Formula & Symmetry & System & Method & Result & measured \\
\hline
TiNb$_{2}$CN$_{2}$ & I4/mmm & - & PBEsol & lowest optical phonon at the zone centre (negative if imaginary) 135.5 cm⁻¹ & - \\
silver subfluoride (Ag2F) & P-3m1 & - & MACE-MPA-0 (machine-learned potential) & lowest optical phonon at the zone centre (negative if imaginary) 79.24 cm⁻¹ & - \\
half-Heusler YNiSb & - & - & PBEsol & lowest optical phonon at the zone centre (negative if imaginary) 172.9 cm⁻¹; mean lattice thermal conductivity at 300 K 9.577 W/(m K); mean lattice thermal conductivity at 300 K with a single isotope of each element 9.839 W/(m K) & thermal conductivity 2.3 W/(m K) (300 K, lattice part) \\
WNbMo$_{2}$ & P2/m & - & PBEsol & lowest optical phonon at the zone centre (negative if imaginary) 159.1 cm⁻¹; electron-phonon coupling constant λ 0.237; electrons' mean free path at 300 K 20.73 nm & - \\
hcp Re & P63/mmc & at 6 GPa & PET-OMAD-S (machine-learned potential) & lowest optical phonon at the zone centre (negative if imaginary) 118.2 cm⁻¹ & - \\
LiAlO$_{2}$ & R$\bar{3}$m & in the LiRhO$_{2}$ lattice & PBEsol & lowest optical phonon at the zone centre (negative if imaginary) 162.1 cm⁻¹; mean electronic relative permittivity 3.339; long-wavelength refractive index (mean over directions) 1.827; birefringence (extraordinary less ordinary index) -0.120 & unstrained LiAlO2 (orthorhombic, Pna21): refractive index 1.604 (at 589 nm, least principal value) \\
WSi$_{3}$C$_{4}$ & P3m1 & - & PBEsol & lowest optical phonon at the zone centre (negative if imaginary) 95.23 cm⁻¹ & - \\
delafossite CuAlO$_{2}$ & R$\bar{3}$m & (0001) in-plane biaxial strain of -0.5% & PET-OMAD-S (machine-learned potential) & lowest optical phonon at the zone centre (negative if imaginary) 141.8 cm⁻¹; mean lattice thermal conductivity at 300 K 51.44 W/(m K); lattice thermal conductivity across the c axis at 300 K 47.68 W/(m K); lattice thermal conductivity along the c axis at 300 K 58.95 W/(m K); mean lattice thermal conductivity at 300 K with a single isotope of each element 52.09 W/(m K) & unstrained CuAlO2 (delafossite, R-3m): thermal conductivity 3.5 W/(m K) (298 K, bulk material), thermal conductivity 3.5 W/(m K) (298 K) \\
W$_{2}$Ta & I4/mmm & - & r2SCAN & lowest optical phonon at the zone centre (negative if imaginary) 162.4 cm⁻¹; resistivity from phonons at 300 K (in the basal plane) 4.033 μΩ cm; resistivity from phonons at 300 K (along c) 5.013 μΩ cm; electron-phonon coupling constant λ 0.171; electrons' mean free path at 300 K 25.30 nm & - \\
Cd$_{2}$AuSn & F$\bar{4}$3m & - & PET-OMAD-S (machine-learned potential) & lowest optical phonon at the zone centre (negative if imaginary) 52.95 cm⁻¹ & - \\
ScAlP$_{2}$ & P3m1 & - & PBEsol & lowest optical phonon at the zone centre (negative if imaginary) 66.89 cm⁻¹; mean lattice thermal conductivity at 300 K 8.037 W/(m K); lattice thermal conductivity across the c axis at 300 K 9.492 W/(m K); lattice thermal conductivity along the c axis at 300 K 5.126 W/(m K); mean lattice thermal conductivity at 300 K with a single isotope of each element 8.037 W/(m K) & - \\
HfZrTi$_{2}$N$_{4}$ & P4/mmm & - & PBEsol & lowest optical phonon at the zone centre (negative if imaginary) 119.8 cm⁻¹; resistivity from phonons at 300 K (in the basal plane) 20.86 μΩ cm; resistivity from phonons at 300 K (along c) 19.44 μΩ cm; electron-phonon coupling constant λ 0.866; electrons' mean free path at 300 K 3.486 nm & - \\
Ga$_{2}$AlAs$_{3}$ & I$\bar{4}$m2 & - & PBEsol & lowest optical phonon at the zone centre (negative if imaginary) 71.77 cm⁻¹; mean lattice thermal conductivity at 300 K 30.31 W/(m K); lattice thermal conductivity across the c axis at 300 K 33.43 W/(m K) & - \\
InGaAlP$_{3}$ & P3m1 & - & PET-OMat-S (machine-learned potential) & lowest optical phonon at the zone centre (negative if imaginary) 57.18 cm⁻¹ & - \\
Al$_{3}$NAs$_{2}$ & I$\bar{4}$m2 & - & PBEsol & lowest optical phonon at the zone centre (negative if imaginary) 78.59 cm⁻¹; mean lattice thermal conductivity at 300 K 15.79 W/(m K); lattice thermal conductivity across the c axis at 300 K 18.77 W/(m K); mean lattice thermal conductivity at 300 K with a single isotope of each element 15.79 W/(m K) & - \\
ScH$_{2}$ & Fm$\bar{3}$m & in the LuH$_{2}$ lattice & PET-OMAD-S (machine-learned potential) & lowest optical phonon at the zone centre (negative if imaginary) 849.0 cm⁻¹ & - \\
Pd$_{2}$CuSb & P3m1 & - & PBEsol & lowest optical phonon at the zone centre (negative if imaginary) 67.62 cm⁻¹ & - \\
Cs2SnI6 & Fm-3m & - & PBEsol & lowest optical phonon at the zone centre (negative if imaginary) 10.15 cm⁻¹ & - \\
AgSn & P-3m1 & on the lattice of AgAl & r2SCAN & lowest optical phonon at the zone centre (negative if imaginary) 49.14 cm⁻¹ & - \\
TaNbN & P3m1 & - & r2SCAN & lowest optical phonon at the zone centre (negative if imaginary) 116.8 cm⁻¹ & - \\
CuAl5 & P2/m & - & r2SCAN & lowest optical phonon at the zone centre (negative if imaginary) 91.74 cm⁻¹ & - \\
Ta$_{3}$NbC$_{2}$ & P3m1 & - & PBEsol & lowest optical phonon at the zone centre (negative if imaginary) 73.03 cm⁻¹ & - \\
AgLi$_{2}$Sb & Fm$\bar{3}$m & - & PBE+D4 & lowest optical phonon at the zone centre (negative if imaginary) 71.42 cm⁻¹ & - \\
ScTi$_{2}$FeO$_{6}$ & R3 & - & MACE-MPA-0 (machine-learned potential) & lowest optical phonon at the zone centre (negative if imaginary) 130.3 cm⁻¹ & - \\
InGaAlN$_{3}$ & Imm2 & - & MACE-MPA-0 (machine-learned potential) & lowest optical phonon at the zone centre (negative if imaginary) 124.6 cm⁻¹ & - \\
Ge$_{4}$SSe$_{2}$Te & Pm & - & rVV10 & lowest optical phonon at the zone centre (negative if imaginary) 22.48 cm⁻¹ & - \\
AlBN2 & R3m & - & PBEsol & lowest optical phonon at the zone centre (negative if imaginary) 300.7 cm⁻¹; mean lattice thermal conductivity at 300 K 32.17 W/(m K); lattice thermal conductivity across the c axis at 300 K 28.52 W/(m K); mean lattice thermal conductivity at 300 K with a single isotope of each element 32.55 W/(m K) & - \\
RuPtAgTi & F$\bar{4}$3m & - & PBEsol & lowest optical phonon at the zone centre (negative if imaginary) 131.9 cm⁻¹ & - \\
HfSiTe & P4/nmm & - & PBEsol & lowest optical phonon at the zone centre (negative if imaginary) 68.49 cm⁻¹ & - \\
Sc3GaN4 & R-3m & - & PBEsol & lowest optical phonon at the zone centre (negative if imaginary) 105.9 cm⁻¹; mean lattice thermal conductivity at 300 K 10.21 W/(m K); lattice thermal conductivity across the c axis at 300 K 12.56 W/(m K); lattice thermal conductivity along the c axis at 300 K 5.502 W/(m K); mean lattice thermal conductivity at 300 K with a single isotope of each element 10.24 W/(m K) & - \\
ScInYN$_{3}$ & P3m1 & - & PBEsol & lowest optical phonon at the zone centre (negative if imaginary) 104.1 cm⁻¹; mean lattice thermal conductivity at 300 K 8.598 W/(m K); lattice thermal conductivity across the c axis at 300 K 9.451 W/(m K); lattice thermal conductivity along the c axis at 300 K 6.891 W/(m K); mean lattice thermal conductivity at 300 K with a single isotope of each element 8.602 W/(m K); mean electronic relative permittivity 9.399 & - \\
alpha-LiGaO$_{2}$ & R$\bar{3}$m & - & PBE & lowest optical phonon at the zone centre (negative if imaginary) 186.9 cm⁻¹; mean electronic relative permittivity 3.756; long-wavelength refractive index (mean over directions) 1.938; birefringence (extraordinary less ordinary index) -0.171 & LiGaO2 (Pna21): electronic permittivity 2.99 (along a, spectroscopic ellipsometry), refractive index 1.7343 (single crystal, at 600 nm, least principal value) \\